Calculated properties

tetragonal ZrSiSe (No. 129) was studied in PBEsol, where its lowest Γ-point phonon frequency excluding acoustic modes (imaginary reported as negative) equals 113.0 1/cm, its mean coefficient of linear thermal expansion at T = 300 K equals 8.971 ×10⁻⁶ K⁻¹, its mean Gruneisen parameter ⟨γ⟩ (300 K) equals 1.462, its constant-pressure heat capacity (Cp) at 300 K equals 68.49 J/(mol K) and its entropy at 298.15 K equals 79.20 J/(mol K).

Within PBEsol, hcp Ag (P63/mmc) is found to have a lowest Γ-point phonon frequency excluding acoustic modes (imaginary reported as negative) of 72.78 1/cm, a mean coefficient of linear thermal expansion at T = 300 K of 17.13 ×10⁻⁶ K⁻¹, an in-plane (⊥ c) coefficient of linear thermal expansion at 300 K of 17.82 ×10⁻⁶ K⁻¹, a linear thermal expansion coefficient parallel to the c axis at 300 K of 15.75 ×10⁻⁶ K⁻¹, a mean Gruneisen parameter ⟨γ⟩ (300 K) of 2.466 and a constant-pressure heat capacity (Cp) at 300 K of 25.39 J/(mol K). Experiment gives Ag (Fm-3m) a linear thermal expansion coefficient of 20 10⁻⁶/K (273 to 373 K), a linear thermal expansion coefficient of 19 10⁻⁶/K (298 K), a linear thermal expansion coefficient of 19.6 10⁻⁶/K (298 to 373 K), a Grüneisen parameter of 2.4 (300 K, nominal value) and a heat capacity of 6 cal/(mol K) (293 K, Cp).

Within PET-OMAD-S (machine-learned potential), rhombohedral AlGa3Sb4 (No. 160) is found to have a lowest Γ-point phonon frequency excluding acoustic modes (imaginary reported as negative) of 36.11 1/cm, a mean coefficient of linear thermal expansion at T = 300 K of 6.866 ×10⁻⁶ K⁻¹, an in-plane (⊥ c) coefficient of linear thermal expansion at 300 K of 7.309 ×10⁻⁶ K⁻¹, a linear thermal expansion coefficient parallel to the c axis at 300 K of 5.980 ×10⁻⁶ K⁻¹, a mean Gruneisen parameter ⟨γ⟩ (300 K) of 0.728 and a constant-pressure heat capacity (Cp) at 300 K of 189.44 J/(mol K).

Within PBEsol, CoAl3 (P4/mmm) is found to have a lowest Γ-point phonon frequency excluding acoustic modes (imaginary reported as negative) of 99.34 1/cm, a mean coefficient of linear thermal expansion at T = 300 K of 14.26 ×10⁻⁶ K⁻¹, a mean Gruneisen parameter ⟨γ⟩ (300 K) of 1.771, a constant-pressure heat capacity (Cp) at 300 K of 91.84 J/(mol K) and an entropy at 298.15 K of 99.24 J/(mol K).

pyrite FeS2 (No. 205) (P = 20 GPa) was studied in PBEsol, where its lowest Γ-point phonon frequency excluding acoustic modes (imaginary reported as negative) equals 242.0 1/cm, its mean coefficient of linear thermal expansion at T = 300 K equals 4.373 ×10⁻⁶ K⁻¹, its mean Gruneisen parameter ⟨γ⟩ (300 K) equals 1.323, its constant-pressure heat capacity (Cp) at 300 K equals 56.85 J/(mol K) and its entropy at 298.15 K equals 42.48 J/(mol K). Experiment gives FeS2 (pyrite, Pa-3) at ambient pressure a linear thermal expansion coefficient of 9.08 10⁻⁶/K (313 K), a Grüneisen parameter of 1.47 and a heat capacity of 62.2 J/(mol K) (298 K). Experiment gives FeS2 (β, cubic, Pa-3) at ambient pressure a standard entropy of 53 J/(mol K).

trigonal TiHf2C3 (No. 164) was studied in PBEsol, where its lowest Γ-point phonon frequency excluding acoustic modes (imaginary reported as negative) equals 126.3 1/cm, its mean coefficient of linear thermal expansion at T = 300 K equals 5.548 ×10⁻⁶ K⁻¹, its in-plane (⊥ c) coefficient of linear thermal expansion at 300 K equals 5.713 ×10⁻⁶ K⁻¹, its linear thermal expansion coefficient parallel to the c axis at 300 K equals 5.218 ×10⁻⁶ K⁻¹, its mean Gruneisen parameter ⟨γ⟩ (300 K) equals 1.595 and its constant-pressure heat capacity (Cp) at 300 K equals 111.06 J/(mol K).

Within PET-OMAD-S (machine-learned potential), hexagonal MgLi (No. 187) is found to have a lowest Γ-point phonon frequency excluding acoustic modes (imaginary reported as negative) of 154.2 1/cm, a mean coefficient of linear thermal expansion at T = 300 K of 27.35 ×10⁻⁶ K⁻¹, an in-plane (⊥ c) coefficient of linear thermal expansion at 300 K of 23.54 ×10⁻⁶ K⁻¹, a linear thermal expansion coefficient parallel to the c axis at 300 K of 34.96 ×10⁻⁶ K⁻¹, a mean Gruneisen parameter ⟨γ⟩ (300 K) of 1.083 and a constant-pressure heat capacity (Cp) at 300 K of 46.86 J/(mol K).

antiperovskite InLu3N (No. 221) was studied in PBEsol, where its lowest Γ-point phonon frequency excluding acoustic modes (imaginary reported as negative) equals 109.2 1/cm, its mean coefficient of linear thermal expansion at T = 300 K equals 8.899 ×10⁻⁶ K⁻¹, its mean Gruneisen parameter ⟨γ⟩ (300 K) equals 1.424, its constant-pressure heat capacity (Cp) at 300 K equals 117.30 J/(mol K) and its entropy at 298.15 K equals 180.60 J/(mol K).

Within PBEsol, cubic RuSe2 (No. 205) is found to have a lowest Γ-point phonon frequency excluding acoustic modes (imaginary reported as negative) of 134.9 1/cm, a mean coefficient of linear thermal expansion at T = 300 K of 6.935 ×10⁻⁶ K⁻¹, a mean Gruneisen parameter ⟨γ⟩ (300 K) of 1.533, a constant-pressure heat capacity (Cp) at 300 K of 69.12 J/(mol K) and an entropy at 298.15 K of 80.37 J/(mol K). As measured, RuSe2 (Pa-3) has a linear thermal expansion coefficient of 8.87 10⁻⁶/K (powder, 298 K, X-ray diffraction), a heat capacity of 69.96 J/(mol K) (powder, 298.15 K, adiabatic calorimetry) and a standard entropy of 80.8 J/(mol K) (298 K).

Within PET-OMAD-S (machine-learned potential), BaAgAs (P63/mmc) is found to have a lowest Γ-point phonon frequency excluding acoustic modes (imaginary reported as negative) of 62.43 1/cm, a mean coefficient of linear thermal expansion at T = 300 K of 17.83 ×10⁻⁶ K⁻¹, an in-plane (⊥ c) coefficient of linear thermal expansion at 300 K of 8.648 ×10⁻⁶ K⁻¹, a linear thermal expansion coefficient parallel to the c axis at 300 K of 36.19 ×10⁻⁶ K⁻¹, a mean Gruneisen parameter ⟨γ⟩ (300 K) of 1.641 and a constant-pressure heat capacity (Cp) at 300 K of 75.06 J/(mol K).

pyrite CuS2 was studied in PBEsol, where its lowest Γ-point phonon frequency excluding acoustic modes (imaginary reported as negative) equals 101.4 1/cm, its mean coefficient of linear thermal expansion at T = 300 K equals 14.18 ×10⁻⁶ K⁻¹, its mean Gruneisen parameter ⟨γ⟩ (300 K) equals 1.627, its constant-pressure heat capacity (Cp) at 300 K equals 70.08 J/(mol K) and its entropy at 298.15 K equals 88.56 J/(mol K).

cubic RuV2W (No. 225) was studied in PBEsol, where its lowest Γ-point phonon frequency excluding acoustic modes (imaginary reported as negative) equals 206.2 1/cm, its mean coefficient of linear thermal expansion at T = 300 K equals 6.030 ×10⁻⁶ K⁻¹, its mean Gruneisen parameter ⟨γ⟩ (300 K) equals 1.747, its constant-pressure heat capacity (Cp) at 300 K equals 93.92 J/(mol K) and its entropy at 298.15 K equals 110.24 J/(mol K).

PbSb2O6-type SrSb2O6 was studied in PBEsol, where its lowest Γ-point phonon frequency excluding acoustic modes (imaginary reported as negative) equals 125.1 1/cm, its mean coefficient of linear thermal expansion at T = 300 K equals 6.065 ×10⁻⁶ K⁻¹, its mean Gruneisen parameter ⟨γ⟩ (300 K) equals 0.746, its constant-pressure heat capacity (Cp) at 300 K equals 169.29 J/(mol K) and its entropy at 298.15 K equals 179.46 J/(mol K).

tetragonal HfTa3C4 (No. 123) was studied in PET-OMAD-S (machine-learned potential), where its lowest Γ-point phonon frequency excluding acoustic modes (imaginary reported as negative) equals 95.74 1/cm, its mean coefficient of linear thermal expansion at T = 300 K equals 5.363 ×10⁻⁶ K⁻¹, its in-plane (⊥ c) coefficient of linear thermal expansion at 300 K equals 5.464 ×10⁻⁶ K⁻¹, its linear thermal expansion coefficient parallel to the c axis at 300 K equals 5.161 ×10⁻⁶ K⁻¹, its mean Gruneisen parameter ⟨γ⟩ (300 K) equals 1.695 and its constant-pressure heat capacity (Cp) at 300 K equals 148.80 J/(mol K).

dolomite MgCaC2O6 (No. 148) was studied in PET-OMAD-S (machine-learned potential), where its lowest Γ-point phonon frequency excluding acoustic modes (imaginary reported as negative) equals 142.7 1/cm, its mean coefficient of linear thermal expansion at T = 300 K equals 8.584 ×10⁻⁶ K⁻¹, its mean Gruneisen parameter ⟨γ⟩ (300 K) equals 0.924, its constant-pressure heat capacity (Cp) at 300 K equals 158.1 J/(mol K) and its entropy at 298.15 K equals 160.6 J/(mol K). In experiments on it, the linear thermal expansion coefficient is 14 10⁻⁶/K (dolomite, ordered, powder, 298 to 1000 K, high P-T synchrotron X-ray diffraction), the Grüneisen parameter is 1.087 (single crystal, 298 K, thermodynamic, with Hill average bulk modulus), the heat capacity is 157.5 J/(mol K) (298.15 K, evaluated compilation) and the standard entropy is 154.89 J/(mol K) (dolomite, 298 K).

Within PBE, bromellite (BeO) is found to have a lowest Γ-point phonon frequency excluding acoustic modes (imaginary reported as negative) of 325.1 1/cm, a mean coefficient of linear thermal expansion at T = 300 K of 4.809 ×10⁻⁶ K⁻¹, an in-plane (⊥ c) coefficient of linear thermal expansion at 300 K of 4.975 ×10⁻⁶ K⁻¹, a linear thermal expansion coefficient parallel to the c axis at 300 K of 4.479 ×10⁻⁶ K⁻¹, a mean Gruneisen parameter ⟨γ⟩ (300 K) of 0.983 and a constant-pressure heat capacity (Cp) at 300 K of 26.32 J/(mol K). As measured, it has a linear thermal expansion coefficient of 9 10⁻⁶/K (average value), a linear thermal expansion coefficient of 7.1 10⁻⁶/K (in the basal plane, 301 to 525 K), a linear thermal expansion coefficient of 8.9 10⁻⁶/K (along c, 301 to 1405 K), a Grüneisen parameter of 1.19 (298 K) and a heat capacity of 25.76 J/(mol K) (300 K).

Within PET-OMAD-S (machine-learned potential), alpha-Zr (No. 194) (P = 4.5 GPa) is found to have a lowest Γ-point phonon frequency excluding acoustic modes (imaginary reported as negative) of 58.01 1/cm, a mean coefficient of linear thermal expansion at T = 300 K of 6.229 ×10⁻⁶ K⁻¹, a mean Gruneisen parameter ⟨γ⟩ (300 K) of 1.018, a constant-pressure heat capacity (Cp) at 300 K of 24.17 J/(mol K) and an entropy at 298.15 K of 38.23 J/(mol K). Measurements on Zr (P63/mmc) at ambient pressure find a Grüneisen parameter of 0.771. Measurements on Zr (hcp, P63/mmc) at ambient pressure find a linear thermal expansion coefficient of 5.9 10⁻⁶/K (293 to 313 K). Measurements on Zr (hexagonal, P63/mmc) at ambient pressure find a standard entropy of 39 J/(mol K). Measurements on Zr (α (hexagonal), P63/mmc) at ambient pressure find a heat capacity of 25.4 J/(mol K).

Within PBEsol, trigonal Bi2Mg2Ba (No. 164) is found to have a lowest Γ-point phonon frequency excluding acoustic modes (imaginary reported as negative) of 50.75 1/cm, a mean coefficient of linear thermal expansion at T = 300 K of 14.61 ×10⁻⁶ K⁻¹, an in-plane (⊥ c) coefficient of linear thermal expansion at 300 K of 12.83 ×10⁻⁶ K⁻¹, a linear thermal expansion coefficient parallel to the c axis at 300 K of 18.16 ×10⁻⁶ K⁻¹, a mean Gruneisen parameter ⟨γ⟩ (300 K) of 1.293 and a constant-pressure heat capacity (Cp) at 300 K of 122.35 J/(mol K).

L12 ZrAl3 (Pm-3m) was studied in PBE, where its lowest Γ-point phonon frequency excluding acoustic modes (imaginary reported as negative) equals 206.0 1/cm, its mean coefficient of linear thermal expansion at T = 300 K equals 12.03 ×10⁻⁶ K⁻¹, its mean Gruneisen parameter ⟨γ⟩ (300 K) equals 1.700, its constant-pressure heat capacity (Cp) at 300 K equals 92.92 J/(mol K) and its entropy at 298.15 K equals 103.20 J/(mol K). Measurements on ZrAl3 (tetragonal, I4/mmm) find a linear thermal expansion coefficient of 12.1 10⁻⁶/K.

Within PET-OMAD-S (machine-learned potential), tetragonal Al3PAs2 (No. 119) is found to have a lowest Γ-point phonon frequency excluding acoustic modes (imaginary reported as negative) of 83.05 1/cm, a mean coefficient of linear thermal expansion at T = 300 K of 3.708 ×10⁻⁶ K⁻¹, a mean Gruneisen parameter ⟨γ⟩ (300 K) of 0.490, a constant-pressure heat capacity (Cp) at 300 K of 130.50 J/(mol K) and an entropy at 298.15 K of 156.54 J/(mol K).

GaAlN2 (R-3m) was studied in PBEsol, where its lowest Γ-point phonon frequency excluding acoustic modes (imaginary reported as negative) equals 194.6 1/cm, its mean coefficient of linear thermal expansion at T = 300 K equals 8.808 ×10⁻⁶ K⁻¹, its in-plane (⊥ c) coefficient of linear thermal expansion at 300 K equals 8.805 ×10⁻⁶ K⁻¹, its linear thermal expansion coefficient parallel to the c axis at 300 K equals 8.813 ×10⁻⁶ K⁻¹, its mean Gruneisen parameter ⟨γ⟩ (300 K) equals 1.925 and its constant-pressure heat capacity (Cp) at 300 K equals 73.68 J/(mol K).

chalcopyrite ZnGeAs2 was studied in PET-OMAD-S (machine-learned potential), where its lowest Γ-point phonon frequency excluding acoustic modes (imaginary reported as negative) equals 67.01 1/cm, its mean coefficient of linear thermal expansion at T = 300 K equals 7.415 ×10⁻⁶ K⁻¹, its mean Gruneisen parameter ⟨γ⟩ (300 K) equals 0.838, its constant-pressure heat capacity (Cp) at 300 K equals 93.84 J/(mol K) and its entropy at 298.15 K equals 135.88 J/(mol K). When it is measured, the standard entropy is 150.7 J/(mol K).

tetragonal HgK2O2 (No. 139) was studied in PBEsol, where its lowest Γ-point phonon frequency excluding acoustic modes (imaginary reported as negative) equals 80.73 1/cm, its mean coefficient of linear thermal expansion at T = 300 K equals 27.92 ×10⁻⁶ K⁻¹, its in-plane (⊥ c) coefficient of linear thermal expansion at 300 K equals 37.56 ×10⁻⁶ K⁻¹, its linear thermal expansion coefficient parallel to the c axis at 300 K equals 8.632 ×10⁻⁶ K⁻¹, its mean Gruneisen parameter ⟨γ⟩ (300 K) equals 1.425 and its constant-pressure heat capacity (Cp) at 300 K equals 115.80 J/(mol K).

Within PBEsol, cubic SnRhMgLi (No. 216) is found to have a lowest Γ-point phonon frequency excluding acoustic modes (imaginary reported as negative) of 148.2 1/cm, a mean coefficient of linear thermal expansion at T = 300 K of 14.28 ×10⁻⁶ K⁻¹, a mean Gruneisen parameter ⟨γ⟩ (300 K) of 1.765, a constant-pressure heat capacity (Cp) at 300 K of 93.60 J/(mol K) and an entropy at 298.15 K of 121.48 J/(mol K).